Simulation summary

| Formula | Space group | Functional | Calculated electronic band gap [eV] | lab value |
|---|---|---|---|---|
| strontium aluminate | P2_1 | evGW0 | 7.67 | optical gap 6.5 eV (onset of fundamental absorption in VUV spectra) |